First-principles data

Within r2SCAN meta-GGA, cubic Ca₁₂MgCu₆ (space group Im-3) is found to have a reflectance (450 nm) of 56 %, a reflectance (550 nm) of 72 %, a reflectance (633 nm) of 71 % and a reflectance (650 nm) of 71 %.

the yttrium–amorphous hafnium oxide interface was studied in r2SCAN meta-GGA (remark: a learned potential made the glass), where its work function of the parted electrode equals 3.08 eV.

cubic Mg₃Ti₂Al₁₈ (space group Fd-3m) was studied in r2SCAN meta-GGA, where its vibrational free energy (50 K) equals 43 meV/atom, its vibrational free energy (100 K) equals 42 meV/atom, its vibrational free energy (200 K) equals 30 meV/atom, its vibrational free energy (298 K) equals 8 meV/atom, its vibrational free energy (600 K) equals -99 meV/atom and its vibrational free energy (1000 K) equals -299 meV/atom.

Li_Mg in orthorhombic Rb₂Mg₅As₄ (space group Cmcm) (Wyckoff position 4c at (0, 0.01, 0.25)) was studied in HSE06 hybrid DFT (remark: further charges may be stable), where its transition level above valence band (0/-1) equals 0.33 eV and its transition level below conduction band (0/-1) equals 1.77 eV.

The (0 1 0) face of monoclinic SrLaMnTaO₆ (space group Pc) (O termination above O and SrO, from the bulk band edges) was studied in HSE06 hybrid DFT, where its surface ionization energy equals 5.6 eV.

Within r2SCAN+rVV10, orthorhombic CsDyCdSe₃ (space group Cmcm) is found to have a lattice constant a of 4.239 Å, a lattice constant b of 15.825 Å and a lattice constant c of 11.058 Å. In the lab, it shows a = 4.242, b = 15.827, c = 11.083 Å (153 K, diffraction, on the paper's own axes).

tetragonal ordered CuIn₀.₅Ga₀.₅S₂ (space group I-4) was studied in HSE06 with spin–orbit coupling, where its undoped Seebeck coefficient (900 K) equals -574 μV/K.

Within r2SCAN with spin–orbit coupling, orthorhombic ordered K₂ZnSn₀.₅Si₀.₅ (space group Amm2) is found to have a r2SCAN gap with the coupling of 0.50 eV.

C4H3ClO4 (space group P21/c) was studied in r2SCAN+rVV10 shifted to the HSE06 gap, where its onset of direct absorption at 1 per μm equals 4.92 eV, its calculated onset above band gap equals 0.10 eV, its onset of direct absorption at 10 per μm equals 4.92 eV, its direct absorption at 589 nm equals 0.00 per μm and its efficiency of an ideal solar cell 0.5 μm thick by direct absorption equals 0.0 %.

Within r2SCAN meta-GGA, tetragonal YVMnGe₂ (space group I-4m2) is found to have a mean interband ε2 from 800 to 2500 nm of 20.

tetragonal SrPbBr₂F₂ (space group P4mm) was studied in r2SCAN meta-GGA, where its electron mass (in the ab plane) equals 0.53 m_e and its electron mass (along c) equals 0.32 m_e.

Within r2SCAN meta-GGA, cubic ordered Hf₀.₅Ti₀.₅Fe (space group Fm-3m) is found to have a plasma frequency of 2.72 eV, a rms Fermi velocity of 5.01 ×10⁵ m/s and a resistivity times mean free path of 35.0 ×10⁻¹⁶ Ω m².

Within r2SCAN meta-GGA, tetragonal V₂CrPtN (space group P4/mmm) is found to have a sizes of spin moments (with spin-orbit coupling, V) of 0.96 μB and a sizes of spin moments (with spin-orbit coupling, Cr) of 2.13 μB.

Within r2SCAN meta-GGA, monoclinic Sr₂AgMoO₆ (space group P2₁/c) is found to have a field gradient Vzz (Mo) of 7.19 ×10²¹ V/m², a field gradient's asymmetry (Mo) of 0.20, a quadrupole coupling size (Mo) of 3.82 MHz and a highest NQR line (Mo) of 1.14 MHz.

Within LAK, tetragonal K₂Na₂Cd₄Bi₃As (space group I4mm) (remark: doubtful: it includes the strain energy of another functional's geometry) is found to have a formation energy of -0.3 eV/atom.

Within HSE06 hybrid DFT, orthorhombic Cr₂SeSCl₂ (space group Pmm2) is found to have a calculated least direct gap of 1.46 eV.

cubic Os₂TiAl (space group Fm-3m) was studied in r2SCAN meta-GGA, where its bulk modulus equals 261 GPa.

Si_Sb in rhombohedral Ba₂LaSbO₆ (space group R-3) (in the growth regime where the defect forms most readily) was studied in r2SCAN with HSE06 band edges, where its formation energy with Fermi level at valence band top (charge 0) equals 3.51 eV and its formation energy with Fermi level at valence band top (charge -1) equals 5.11 eV.

Within r2SCAN+U and HSE06, BiNi2ScO6 (space group R3) is found to have an elastic constant (C11) of 286 GPa, an elastic constant (C12) of 135 GPa, an elastic constant (C13) of 119 GPa, an elastic constant (C33) of 237 GPa, an elastic constant (C44) of 88.0 GPa and an elastic constant (C14) of -4.7 GPa.

O on N's site in C8H8Cu2N8 (space group P21/c) (site 4e at 0.06 0.2 0.72, in equilibrium with the phases into which the crystal would decompose) was studied in r2SCAN+rVV10 with HSE06 band edges, where its formation energy with Fermi level at valence band top (charge +1) equals -0.17 eV, its formation energy with Fermi level at valence band top (charge 0) equals 2.22 eV and its formation energy with Fermi level at valence band top (charge -1) equals 6.12 eV.

Within r2SCAN+U and HSE06, FeInF6 (space group P-31c) is found to have a static dielectric constant of 7.

Within r2SCAN meta-GGA, hexagonal Zr₅Sb₃Se (space group P6₃/mcm) is found to have a unscreened plasma energy of free electrons of 3.06 eV, a least unscreened plasma energy over polarisations of 2.69 eV, a lowest plasmon of 18.14 eV, a plasmonic quality −ε1/ε2 at 633 nm of 0.30, a sunlight absorbed by an opaque piece of 44 % and a daylight through a 10 nm film of 33 %.

Within r2SCAN+rVV10, monoclinic C₁₂H₉Cl₂N₅OZn₂ (space group C2/c) is found to have an energy above hull of 196 meV/atom, a cohesive energy of 4.96 eV/atom and a density of 2.07 g/cm³.

Cu3SbS4 (space group P-43m) was studied in DFT (PBEsol) (remark: without LO-TO splitting), where its highest zone-center phonon frequency equals 311 cm-1. Experiment gives Cu3SbS4 (I-42m) a highest zone-centre phonon of 340 cm⁻¹ (nanostructure, micro-Raman).